Computed values

| Crystal | Space group | Case | Theory | Remark | Result | lab value |
|---|---|---|---|---|---|---|
| Nb2V4Mo3 | C2/m | - | DFT-r2SCAN | - | volume 15 Å³ per atom | - |
| MgAgCl3 | R-3 | (11-20) surface, 13.0 Å film | HISS | - | computed band gap 5.1 eV | - |
| SrPd4Ga2 | P4_2/mnm | - | DFT-r2SCAN | - | field gradient Vzz (Sr) -1.51 ×10²¹ V/m²; field gradient's asymmetry (Sr) 0.96; quadrupole coupling size (Sr) 11.2 MHz; highest NQR line (Sr) 1.71 MHz; field gradient Vzz (Pd) -4.92 ×10²¹ V/m²; field gradient's asymmetry (Pd) 0.39 | - |
| MoSiP3O11 | R-3c | - | r2SCAN+U and HSE06 | - | static permittivity 5 | - |
| NaTl2Ni2F7 | I4/mmm | - | r2SCAN+U | - | mean Bader charge (Na) 0.93 e; mean Bader charge (Tl) 0.86 e; mean Bader charge (Ni) 1.48 e; mean Bader charge (F) -0.80 e | - |
| EuAgTiO4 | Pbcm | - | DFT-HSE06 | - | computed least direct gap 3.03 eV | - |
| KSrBe2(BO3)2F | P6_3/m | - | DFT-r2SCAN | - | volume 11 Å³ per atom | volume = 11.38 Å³/atom (293 K, diffraction) |
| ZrTiFe | Imma | - | DFT-r2SCAN | - | plasma frequency 2.80 eV; rms Fermi velocity 3.21 ×10⁵ m/s; resistivity times mean free path 21.5 ×10⁻¹⁶ Ω m²; lowest plasma frequency 2.38 eV; highest plasma frequency 3.27 eV; resistivity times mean free path along best axis 16.1 ×10⁻¹⁶ Ω m² | - |
| Cd4ZnS5 | R3m | neutral Zn vacancy, Zn-rich | DFT-r2SCAN | - | change of net moment 0.0 μB | - |
| LiBi4S7 | C2/m | - | r2SCAN+rVV10 | - | computed band gap 0.0 eV | - |
| AlSb | - | - | vdW-DF3-opt2 | - | isotropic shear modulus 29.3 GPa; isotropic Young's modulus 73.8 GPa; isotropic Poisson's ratio 0.261; elastic constant C11 78.3 GPa; elastic constant C12 38.1 GPa; elastic constant C13 38.1 GPa | shear modulus = 31.9 GPa, Young's modulus = 79.4 GPa (zincblende, isotropic polycrystal average), Poisson's ratio = 0.26 (polycrystal, 298 K), C11 = 87.7 GPa (single crystal, 300 K), C12 = 43.4 GPa |
| TiNi2Si2 | I4/mmm | - | DFT-r2SCAN | - | elastic constant (C11) 223 GPa; elastic constant (C12) 132 GPa; elastic constant (C13) 155 GPa; elastic constant (C33) 306 GPa; elastic constant (C44) 79.2 GPa; elastic constant (C66) 103 GPa | - |
| C6O2F4 | P2_1/c | - | diffusion Monte Carlo on cohesion (with LDA's fixed nodes) | - | cohesive energy by diffusion Monte Carlo 5.29 eV per atom | - |
| GeF3 | P4_2/mcm | - | DFT-r2SCAN | - | nearest neighbours (Ge–F) 1.79 Å | - |
| SrAl2Se4 | Cccm | nitrogen replacing selenium, site 8l at 0.24 0.92 0 | r2SCAN+rVV10 with HSE06 band edges | - | transition level above valence band (+1/0) 0.62 eV; transition level below conduction band (+1/0) 3.47 eV; transition level above valence band (0/-1) 0.85 eV; transition level below conduction band (0/-1) 3.25 eV | - |
| ZrCl3 | P6_3/mcm | - | PET-OMATPES (a learned potential that was trained on r2SCAN), at its own relaxed structure and not DFT's | - | volume 28 Å³ per atom | ZrCl3 (C2/m): volume = 40.84 Å³/atom (diffraction) |
| AgMgAsO4 | I-4 | molybdenum replacing arsenic | r2SCAN with HSE06 band edges | further charges may be stable | unpaired electrons (charge +1) 0.00; unpaired electrons (charge 0) 1 | - |
| Mg8Ru | I4/mmm | - | DFT-r2SCAN | - | nearest neighbours (Mg–Ru) 2.76 Å; nearest neighbours (Mg–Mg) 2.96 Å | - |
| Hf5Co2Au | I4/mcm | - | HSEsol | - | density of states within about 0.4 eV of the Fermi level 0.669 states/eV per atom | - |
| Sr5InAl5 | P-6m2 | - | DFT-r2SCAN | - | unscreened plasma energy of free electrons 2.46 eV; least unscreened plasma energy over polarisations 2.38 eV; lowest plasmon 11.06 eV; plasmonic quality −ε1/ε2 at 633 nm 0.03; sunlight absorbed by an opaque piece 44 %; daylight through a 10 nm film 28 % | - |
| Y4Si7 | C2/m | - | DFT-r2SCAN | - | states at the Fermi level per eV per atom of its element (Y 4d) 0.55; states at the Fermi level per eV per atom of its element (Si 3p) 0.22 | - |
| Mg4CoCu3 | P4/mmm | - | PET-OMat-S (machine-learned potential) | - | volume 15 Å³ per atom | - |
| SnNbSe2 | P-6m2 | - | DFT-r2SCAN | - | field gradient Vzz (Se) 4.39 ×10²¹ V/m²; field gradient's asymmetry (Se) 0.00 | - |
| Ba5GeN2 | P2_1/m | - | DFT-r2SCAN | - | volume 36 Å³ per atom | - |